DFT results

Within SCAN, cesium silver antimony chloride double perovskite [Fm-3m] is found to have a calculated band gap of 1.44 eV.
KNbF6 (potassium hexafluoroniobate) [Fm-3m] was studied in DFT-HSE06, where its calculated band gap equals 7.75 eV.
Na2AgSbS3 [Cm] was studied in DFT-r2SCAN, where its calculated band gap equals 2.26 eV.
Within r²SCAN+D3(BJ), BiSbTe3 [R3m] is found to have a calculated band gap of 0.00 eV.
Mg(N3)2 (magnesium azide) [C2/m] was studied in r²SCAN+rVV10, where its calculated band gap equals 4.22 eV.
Within DFT-HSE06, NaBC4N4 (sodium tetracyanoborate) [Fd-3m] is found to have a calculated band gap of 8.21 eV.
niningerite (magnesium sulfide) (under uniaxial strain of -1.5% in the [110] direction) was studied in HSE06@PBE, where its calculated band gap equals 3.83 eV.
KI (potassium iodide) [Fm-3m] was studied in rSCAN, where its calculated band gap equals 4.58 eV. When it is measured, the band gap is 6.2 eV (B1 (NaCl-type)).
Within DFT-HSE06, K2PdF4 (potassium tetrafluoropalladate(II)) [P4/mmm] is found to have a calculated band gap of 3.47 eV.
SnSe (tin selenide) [C2/m] was studied in DFT-r2SCAN, where its calculated band gap equals 0.63 eV. As measured, SnSe (orthorhombic layered, Pnma) has a band gap of 0.98 eV (80 K, optical absorption).
LiAlO2 [P41212] was studied in DFT-HSE06, where its calculated band gap equals 6.55 eV.
Within DFT-PBEsol, SnSi3 [P-4m2] (+1.5% biaxial strain in the (001) plane, other dimensions held) is found to have a calculated band gap of 0.24 eV.
beta-diniobium carbide [P-31m] was studied in DFT (LDA), where its calculated band gap equals 0.00 eV. Measurements on NbC0.5 (alloy, orthorhombic) find a band gap of 0 eV (a metal, no gap).
CuAlSnSe4 [I-4] was studied in HSEsol, where its calculated band gap equals 1.68 eV. Experiment gives CuAlSnSe4 (tetragonal) a band gap of 1.9 eV.
Within r²SCAN+rVV10, CaSiP2 [I-42d] is found to have a calculated band gap of 1.57 eV.
Within DFT-HSE06, orthorhombic bismuth sulfide is found to have a calculated band gap of 1.98 eV. Measurements on it find a band gap of 1.3 eV (298 K).